At the r²SCAN level, Mo3NbN4 (P4/mmm) shows a density of states within about 0.2 eV of the Fermi level of 0.681 states/eV per atom.
At the DFT-LDA level, CuAl2 (copper dialuminide) (P-3m1) (at the lattice parameters of NiAl2) shows a density of states within about 0.2 eV of the Fermi level of 0.213 states/eV per atom.
According to DFT-LDA, Mn3Ga (P6_3/mmc) has a density of states within about 0.2 eV of the Fermi level of 1.482 states/eV per atom, a spin polarisation near the Fermi level of 37.29 % and a largest spin moment on one atom of 0.705 μB. When Mn3Ga (I4/mmm) is measured, the ordered moment is 2 μB (powder, for Mn, neutron diffraction).
According to WC, WMoC (R3m) has a density of states within about 0.2 eV of the Fermi level of 0.484 states/eV per atom and a mean Fermi velocity of 5.868 10⁵ m/s.
According to GGA-PBE, In (indium metal) (I4/mmm) (+2% uniaxial deformation along [100]) has a density of states within about 0.2 eV of the Fermi level of 0.466 states/eV per atom, a mean Fermi velocity of 14.20 10⁵ m/s, a Drude plasma energy (mean over directions) of 10.07 eV, a resistivity times mean free path, ρλ (mean over directions) of 7.385 10⁻¹⁶ Ω m² and a uniaxial stress, positive in tension of 0.207 GPa. When unstrained In (I4/mmm) is measured, the plasma energy is 10.9 eV (unrestricted Drude plus two-Lorentz fit).
According to r²SCAN, IrO2 (iridium(IV) oxide) (P4_2/mnm) ((001) plane strained biaxially by +2.4%) has a density of states within about 0.2 eV of the Fermi level of 0.510 states/eV per atom, an energy relative to the unstrained cell of 17.36 meV/atom and a mean in-plane stress, positive in tension of 10.45 GPa.
According to GGA-PBE, a (010) film of HfNi (about 15 Å thick) has a density of states within about 0.2 eV of the Fermi level of 0.735 states/eV per atom.
At the DFT-LDA level, Ga2S3 (digallium trisulfide) (R-3c) (at the lattice parameters of In2S3) (remark: doubtful) shows a density of states within about 0.2 eV of the Fermi level of 0.024 states/eV per atom.